Computed values

zinc-blende BP, under 20 GPa
functional: HSE06@PBE
calculated lowest direct band-gap energy E_dir: 4.506 eV
observed: BP (F-43m): smallest direct gap = 4.25 eV (film, photo- and electroreflectance)

InAlPAs in P3m1, no. 156, under biaxial strain of +1.2% in the (0001) plane
functional: GGA-PBE
calculated lowest direct band-gap energy E_dir: 1.187 eV

AlBN2 in P3m1, no. 156, uniaxially strained by -2.25% along [1-100]
functional: HSE06@PBE
calculated lowest direct band-gap energy E_dir: 6.537 eV

Ge4SSe2Te in Pm, no. 6
functional: HSE06@PBE
calculated lowest direct band-gap energy E_dir: 1.210 eV